When BP (F-43m) is measured, the volume is 11.77 Å³/atom (diffraction). rSCAN predicts that wurtzite boron monophosphide has a V/N of 11.6 Å^3/atom.
In experiments on SiC (F-43m), the volume is 10.35 Å³/atom (diffraction). Vashishta (force field) gives 3C-SiC (space group F-43m) a V/N of 10.3 Å^3/atom.
PBEsol gives cubic perovskite caesium calcium fluoride a V/N of 18.1 Å^3/atom.
r2SCANh gives K2NiS2 (space group Ibam) a V/N of 25.7 Å^3/atom.
Measurements on MoP2O7 (Pa-3) find a volume of 12.53 Å³/atom (diffraction). r2SCAN predicts that MoP2O7 (space group P21) has a V/N of 13.8 Å^3/atom.
r2SCAN predicts that cubic Sr2Pd (space group Pa-3, no. 205) has a V/N of 36.0 Å^3/atom.
In experiments on BaMnO3 (R-3m), the volume is 12.93 Å³/atom (diffraction). r2SCAN gives 4H-barium manganese trioxide (space group P63/mmc, no. 194) a V/N of 12.7 Å^3/atom.
r2SCAN gives BaZr2P3 (space group P-3m1) a V/N of 22.5 Å^3/atom.
r2SCAN gives tetragonal NaMgBi (space group P4/nmm, no. 129) a V/N of 28.9 Å^3/atom.
Measurements on FeS2 (Pa-3) find a volume of 13.25 Å³/atom (295 K, diffraction). PBE predicts that pyrite ferrous disulfide (space group Pa-3, no. 205) has a V/N of 13.3 Å^3/atom.
r2SCAN gives CaMg2Au (space group Cmcm) a V/N of 23.9 Å^3/atom.
r2SCAN gives Na2PdH6 (space group Fm-3m) a V/N of 10.7 Å^3/atom.
PBEsol gives trigonal YScAlN3 (space group P3m1, no. 156) a V/N of 11.2 Å^3/atom.
AM05 gives AuAg2Sn (space group P-6m2) a V/N of 19.0 Å^3/atom.
r2SCAN gives Li2AgF4 (space group C2/c) a V/N of 10.9 Å^3/atom.
r2SCAN gives tetragonal HfZrTi2N4 (space group I-4m2, no. 119) a V/N of 10.8 Å^3/atom.